tetragonal intermetallic TiRh6Ga (P4/mmm, no. 123) / DFT (r2SCAN) / mean atomic volume: 13.9 A^3/atom
hexagonal intermetallic Ta2VMn3 (P63/mmc, no. 194) / DFT (r2SCAN) / V quadrupolar coupling magnitude: 3.16 MHz / max. NQR freq. (V): 0.674 MHz / main component V_zz of the EFG tensor at Mn: 1.62 ×10²¹ V/m² / EFG asymmetry (Mn): 0.25 / Mn quadrupolar coupling magnitude: 12.9 MHz / max. NQR freq. (Mn): 3.82 MHz
Ba2Sr4Sb3O2 (I4/mmm) / r²SCAN+rVV10 / main component V_zz of the EFG tensor at Ba: -10.2 ×10²¹ V/m² / EFG asymmetry (Ba): 0.00 / Ba quadrupolar coupling magnitude: 58.2 MHz / max. NQR freq. (Ba): 29.1 MHz / main component V_zz of the EFG tensor at Sr: -7.85 ×10²¹ V/m² / EFG asymmetry (Sr): 0.24
orthorhombic MnSO4 (Cmcm, no. 63) / RPBE / spin moment per Mn atom: 4.16 μ_B [experiment: ordered moment 4.8 μB (orthorhombic, for Mn, 4.2 K)]
tetragonal ordered Zr0.75Ti0.25O2 (I-42m, no. 121), O_i defect / r²SCAN with HSE06 band edges (remark: further charges may be stable) / (0/2−) charge transition level above the VBM: 2.43 eV / (0/2−) charge transition level below the CBM: 2.70 eV
monoclinic PbCdBr4 (lead cadmium bromide) (P2/c, no. 13) / hybrid DFT (HSE06) / calculated band gap E_g: 3.47 eV
orthorhombic intermetallic Co3IrPt4 (Pmma, no. 51) / DFT (r2SCAN) / mean Co Bader volume: 10.0 Å^3 / mean Ir Bader volume: 15.2 Å^3 / mean Pt Bader volume: 16.4 Å^3
triclinic C13H14N2O6S (P-1, no. 2) / r²SCAN+rVV10 shifted to the HSE06 gap / direct optical absorption onset E_onset at 1 μm⁻¹: 4.40 eV / calculated absorption onset energy minus bandgap: 0.05 eV / direct optical absorption onset E_onset at 10 μm⁻¹: 4.51 eV / direct-transition absorption coefficient α(589 nm): 0.00 per μm / ideal solar cell efficiency η (thickness L = 0.5 μm, direct absorption): 0.0 %
orthorhombic Mg2SnS4 (magnesium tin sulfide) (Cmc21, no. 36) / DFT (r2SCAN) / electron effective mass: 0.48 m₀
trigonal ThPo2 (P-3m1, no. 164) / r²SCAN shifted to the HSE06 gap + SOC / calculated absorption onset energy minus bandgap: 0.32 eV / direct optical absorption onset E_onset at 10 μm⁻¹: 1.54 eV / direct-transition absorption coefficient α(589 nm): 30 per μm / ideal solar cell efficiency η (thickness L = 0.5 μm, direct absorption): 21.8 %
double perovskite Sr2YTaO6, Ta_Y defect, in the growth that favours it most / r²SCAN with HSE06 band edges (remark: further charges may be stable) / formation energy in the +2 charge state with the Fermi level at the valence band maximum: -8.12 eV / formation energy in the +1 charge state with the Fermi level at the valence band maximum: -3.62 eV
GaAl2As3 (Cc), holes / HSE06 + SOC / thermopower at 900 K for a doping level of 1e+18 cm⁻³: 660 uV/K / thermopower at 900 K for a doping level of 1e+19 cm⁻³: 462 uV/K / thermopower at 900 K for a doping level of 1e+20 cm⁻³: 271 uV/K / thermopower at 900 K for a doping level of 1e+21 cm⁻³: 118 uV/K
rhombohedral LuFe2O4 (lutetium iron oxide) (R-3m, no. 166) / LAK / calculated band gap E_g: 0.44 eV [experiment: optical gap 0.5 eV (roughly, the onset of charge transfer from Fe²⁺ to Fe³⁺, at an unstated temperature, from optical transmittance, on a single crystal)]
orthorhombic intermetallic Ti8MnAl2 (Immm, no. 71) / DFT (r2SCAN) / rigidity modulus: 64.3 GPa / Young's modulus: 162 GPa / Poisson's coefficient ν: 0.26 / density: 4.52 g/cm³ / hydrostatic bulk modulus: 111 GPa / A_U: 0.18
tetragonal Sr2Cu4ZnSi3 (strontium copper zinc silicide) (P-4m2, no. 115), neutral V_Si defect (5-fold site), 30-atom cell / DFT (r2SCAN) / electronic density of states near the Fermi level (within about 0.4 eV): 0.385 states/eV per atom
hexagonal InTe (indium telluride) (P63/mmc, no. 194) / r²SCAN+rVV10 / lightness (L*): 72 / CIELAB a*: -6 / color parameter b*: -5 / CIELAB chroma C*: 8
RuB4 (Pmmn), (100) surface / DFT (r2SCAN) / vacuum work function: 5.04 eV
hexagonal GaN (0001)A/SnS2 (0001) interface / r²SCAN+rVV10 / work of separation (WoS): 1.22 J m⁻² / minimum interfacial distance: 1.66 Å / interfacial dipole energy: -0.439 eV
orthorhombic intermetallic Ta5Mn (Cmmm, no. 65), -4.5% biaxial strain in the (001) plane, other dimensions held / DFT-PBEsol / calculated band gap E_g: 0.00 eV
Ni3Ge/6H-SiC (000-1) Schottky contact / r²SCAN with HSE06 band edges (remark: this method failed its lab check) / n-type barrier height: 0.77 eV / p-type barrier height: 2.14 eV
Mn2IrAl (P4/mmm) / DFT (r2SCAN) / rigidity modulus: 92 GPa / Young's modulus: 231 GPa
cubic Cs2RbFeF6 (cesium rubidium iron fluoride) (Fm-3m, no. 225) / DFT-PBEsol / maximum spin magnetic moment on a single atom: 4.041 μ_B
rhombohedral intermetallic Sr2NiRh3 (R-3m, no. 166) / DFT (r2SCAN) / distance between the nearest nickel and rhodium atoms: 2.66 Å / distance between the nearest strontium and rhodium atoms: 3.11 Å
TaBi2 (Pnma) / TPSS / electronic density of states near the Fermi level (within about 0.4 eV): 0.725 states/eV per atom